First-principles data

La2MnN3 (space group Immm), temp. 600 K by DFT (r2SCAN) => κph ∥ a 4.4 W m⁻¹ K⁻¹, LTC along the b-axis 5.8 W m⁻¹ K⁻¹, κL along c 4.3 W m⁻¹ K⁻¹
MgB4O7 (magnesium tetraborate) (space group Cmcm), temp. 300 K by DFT (r2SCAN) => κph ∥ a 32 W m⁻¹ K⁻¹, LTC along the b-axis 34 W m⁻¹ K⁻¹, κL along c 44 W m⁻¹ K⁻¹
K3Bi3HfSe8 (space group R-3m), temp. 300 K by r2SCAN+rVV10 => phononic part of the thermal conductivity 1.4 W m⁻¹ K⁻¹, κL (isotopically pure) 1.4 W m⁻¹ K⁻¹, phonon thermal conductivity κph in grains of size 100 nm 1.1 W m⁻¹ K⁻¹, phonon thermal diffusivity 1.1 mm²/s, CV per unit volume 1.30 MJ/(m³ K), heat-capacity-weighted anharmonic linewidth (% of frequency) 3.9
Y2ZnMnO6 (space group P21/c), temp. 300 K by r2SCAN+U => κph ∥ a 4.9 W m⁻¹ K⁻¹, LTC along the b-axis 4.7 W m⁻¹ K⁻¹, κL along c 5.1 W m⁻¹ K⁻¹
Sr3MgGe2O8 (space group C2/c), at 300 K by DFT (r2SCAN) => phononic part of the thermal conductivity 1.6 W m⁻¹ K⁻¹, κL (isotopically pure) 1.6 W m⁻¹ K⁻¹, phonon thermal conductivity κph in grains of size 100 nm 1.4 W m⁻¹ K⁻¹, phonon thermal diffusivity 0.65 mm²/s, CV per unit volume 2.41 MJ/(m³ K), heat-capacity-weighted anharmonic linewidth (% of frequency) 5.5
Ti2InN MAX phase, temp. 600 K by DFT (r2SCAN) (remark: metallic, and in good metals electrons carry most of the heat; by r2SCAN, their part is 22 W/(m K) at 300 K; the lattice part leaves out scattering by electrons, so may be too high) => κph ∥ a 11 W m⁻¹ K⁻¹, LTC along the b-axis 11 W m⁻¹ K⁻¹, κL along c 4.1 W m⁻¹ K⁻¹
cubic thorium dioxide, temp. 300 K by DFT (r2SCAN) => phononic part of the thermal conductivity 15 W m⁻¹ K⁻¹, κL (isotopically pure) 15 W m⁻¹ K⁻¹, phonon thermal conductivity κph in grains of size 100 nm 11 W m⁻¹ K⁻¹, phonon thermal diffusivity 6.5 mm²/s, CV per unit volume 2.33 MJ/(m³ K), heat-capacity-weighted anharmonic linewidth (% of frequency) 1.8 [experimental value: thermal conductivity = 10 W/(m K)]
Sr2AgSbO6 (space group P21/c), temp. 600 K by DFT (r2SCAN) => phononic part of the thermal conductivity 2.3 W m⁻¹ K⁻¹, κL (isotopically pure) 2.3 W m⁻¹ K⁻¹, phonon thermal conductivity κph in grains of size 100 nm 2.1 W m⁻¹ K⁻¹, phonon thermal diffusivity 0.85 mm²/s, CV per unit volume 2.75 MJ/(m³ K), heat-capacity-weighted anharmonic linewidth (% of frequency) 5.4
olivine nickel(III) phosphate, temp. 300 K by r2SCAN+U => phononic part of the thermal conductivity 7.3 W m⁻¹ K⁻¹, κL (isotopically pure) 7.3 W m⁻¹ K⁻¹, phonon thermal conductivity κph in grains of size 100 nm 4.9 W m⁻¹ K⁻¹, phonon thermal diffusivity 2.8 mm²/s, CV per unit volume 2.65 MJ/(m³ K), heat-capacity-weighted anharmonic linewidth (% of frequency) 1.9
MgO (magnesium oxide) (space group P63/mmc), temp. 600 K by DFT (r2SCAN) => κph ∥ a 12 W m⁻¹ K⁻¹, LTC along the b-axis 12 W m⁻¹ K⁻¹, κL along c 8.3 W m⁻¹ K⁻¹
BaZn(SO4)2 (space group P-3), temp. 300 K by DFT (r2SCAN) => κph ∥ a 1.9 W m⁻¹ K⁻¹, LTC along the b-axis 1.9 W m⁻¹ K⁻¹, κL along c 1.4 W m⁻¹ K⁻¹
CsRbWS4 (space group P21/m), temp. 300 K by r2SCAN+rVV10 => phononic part of the thermal conductivity 0.49 W m⁻¹ K⁻¹, κL (isotopically pure) 0.49 W m⁻¹ K⁻¹, phonon thermal conductivity κph in grains of size 100 nm 0.43 W m⁻¹ K⁻¹, phonon thermal diffusivity 0.41 mm²/s, CV per unit volume 1.20 MJ/(m³ K), heat-capacity-weighted anharmonic linewidth (% of frequency) 5.8
CsMnS3 (space group P-1), temp. 300 K by r2SCAN+rVV10 (remark: metallic, and in good metals electrons carry most of the heat; the lattice part leaves out scattering by electrons, so may be too high) => phononic part of the thermal conductivity 0.74 W m⁻¹ K⁻¹, κL (isotopically pure) 0.74 W m⁻¹ K⁻¹, phonon thermal conductivity κph in grains of size 100 nm 0.65 W m⁻¹ K⁻¹, phonon thermal diffusivity 0.53 mm²/s, CV per unit volume 1.40 MJ/(m³ K), heat-capacity-weighted anharmonic linewidth (% of frequency) 5.5
CaY2Te4 (space group Imma), temp. 300 K by r2SCAN+rVV10 => κph ∥ a 4.2 W m⁻¹ K⁻¹, LTC along the b-axis 2.9 W m⁻¹ K⁻¹, κL along c 3.6 W m⁻¹ K⁻¹
BaCaZnBi2 (space group Cmc21), at 600 K by r2SCAN+rVV10 => κph ∥ a 1.0 W m⁻¹ K⁻¹, LTC along the b-axis 0.74 W m⁻¹ K⁻¹, κL along c 0.60 W m⁻¹ K⁻¹
La2ZnPtO6 (space group P21/c), at 600 K by DFT (r2SCAN) => phononic part of the thermal conductivity 2.2 W m⁻¹ K⁻¹, κL (isotopically pure) 2.2 W m⁻¹ K⁻¹, phonon thermal conductivity κph in grains of size 100 nm 1.9 W m⁻¹ K⁻¹, phonon thermal diffusivity 0.72 mm²/s, CV per unit volume 3.10 MJ/(m³ K), heat-capacity-weighted anharmonic linewidth (% of frequency) 6.5
ZnSnAsP (space group I212121), at 300 K by DFT (r2SCAN) => κph ∥ a 24 W m⁻¹ K⁻¹, LTC along the b-axis 25 W m⁻¹ K⁻¹, κL along c 23 W m⁻¹ K⁻¹ [experimental value: ZnSnAsP (alloy, I-42d): thermal conductivity = 2.3 W/(m K) (300 K, flash thermal diffusivity)]
PtSe (space group P42/mmc), temp. 300 K by DFT (r2SCAN) => κph ∥ a 40 W m⁻¹ K⁻¹, LTC along the b-axis 40 W m⁻¹ K⁻¹, κL along c 34 W m⁻¹ K⁻¹
K5La4Si4O16F (space group I-4), temp. 300 K by DFT (r2SCAN) => phononic part of the thermal conductivity 1.8 W m⁻¹ K⁻¹, κL (isotopically pure) 1.8 W m⁻¹ K⁻¹, phonon thermal conductivity κph in grains of size 100 nm 1.5 W m⁻¹ K⁻¹, phonon thermal diffusivity 0.85 mm²/s, CV per unit volume 2.18 MJ/(m³ K), heat-capacity-weighted anharmonic linewidth (% of frequency) 2.4
Ca3TeS2 (space group P-3m1), temp. 300 K by r2SCAN+rVV10 => phononic part of the thermal conductivity 6.6 W m⁻¹ K⁻¹, κL (isotopically pure) 6.9 W m⁻¹ K⁻¹, phonon thermal conductivity κph in grains of size 100 nm 4.5 W m⁻¹ K⁻¹, phonon thermal diffusivity 4.3 mm²/s, CV per unit volume 1.52 MJ/(m³ K), heat-capacity-weighted anharmonic linewidth (% of frequency) 0.99
Ta2Si (space group I4/mcm), at 600 K by DFT (r2SCAN) (remark: metallic, and in good metals electrons carry most of the heat; by r2SCAN, their part is 21 W/(m K) at 300 K; the lattice part leaves out scattering by electrons, so may be too high) => κph ∥ a 19 W m⁻¹ K⁻¹, LTC along the b-axis 19 W m⁻¹ K⁻¹, κL along c 22 W m⁻¹ K⁻¹
BaSrZnP2 (space group Cmc21), temp. 300 K by r2SCAN+rVV10 => phononic part of the thermal conductivity 1.6 W m⁻¹ K⁻¹, κL (isotopically pure) 1.7 W m⁻¹ K⁻¹, phonon thermal conductivity κph in grains of size 100 nm 1.2 W m⁻¹ K⁻¹, phonon thermal diffusivity 1.1 mm²/s, CV per unit volume 1.48 MJ/(m³ K), heat-capacity-weighted anharmonic linewidth (% of frequency) 3.0
hexagonal lutetium oxide, temp. 300 K by DFT (r2SCAN) => κph ∥ a 5.0 W m⁻¹ K⁻¹, LTC along the b-axis 5.0 W m⁻¹ K⁻¹, κL along c 4.6 W m⁻¹ K⁻¹ [experimental value: Lu2O3 (bixbyite, Ia-3): thermal conductivity = 12.5 W/(m K) (303 K, undoped)]
anti-CdI2-type dititanium oxide, temp. 600 K by DFT (r2SCAN) (remark: metallic, and in good metals electrons carry most of the heat; by r2SCAN, their part is 38 W/(m K) at 300 K; the lattice part leaves out scattering by electrons, so may be too high) => phononic part of the thermal conductivity 20 W m⁻¹ K⁻¹, κL (isotopically pure) 21 W m⁻¹ K⁻¹, phonon thermal conductivity κph in grains of size 100 nm 16 W m⁻¹ K⁻¹, phonon thermal diffusivity 6.1 mm²/s, CV per unit volume 3.25 MJ/(m³ K), heat-capacity-weighted anharmonic linewidth (% of frequency) 1.4